Computed values

BaCF (C2/m) (under biaxial strain of +1.2% in the (001) plane) was studied in WC, where its theoretical band gap equals 3.17 eV.

Within r²SCAN+rVV10, TaOF₃ (I4/m) is found to have a theoretical band gap of 4.71 eV.

Within LDA, Ti₂S₂SeTe (Cm) is found to have a theoretical band gap of 0.00 eV.

A chemically disordered alloy of InₓGa₁₋ₓSe (x = 0.375) (P6̄m2) was studied in HSE, where its theoretical band gap equals 1.53 eV.

Gd₂Ge₂O₇ (C2/m) was studied in r²SCAN, where its theoretical band gap equals 4.57 eV.

Within HSE06+D3(BJ), the copper bismuth oxide Cu₃BiO₄ (P6₃/mmc) is found to have a theoretical band gap of 0.00 eV.

Within HSE, IrSiGe (Pmn21) is found to have a theoretical band gap of 0.00 eV.

Within HSE, the calcium lanthanum cobalt oxide CaLa₃Co₂O₈ (Cm) is found to have a theoretical band gap of 1.52 eV.

the calcium magnesium nickel germanide CaMgNi₂Ge₂ (P3̄m1) was studied in r²SCAN, where its theoretical band gap equals 0.00 eV.

Rb2MoI2Br4 (C2/m) was studied in HSE, where its theoretical band gap equals 1.16 eV.

LiNbO3-type LiTaO₃ was studied in optB86b-vdW, where its theoretical band gap equals 3.80 eV. Measurements on it find a band gap of 4.8 eV (powder, UV-vis diffuse reflectance).

Au₂ZnSiSe₄ (Pmn2₁) (-2% strain applied along the [001] axis) was studied in PBEsol+D3(BJ), where its theoretical band gap equals 0.83 eV.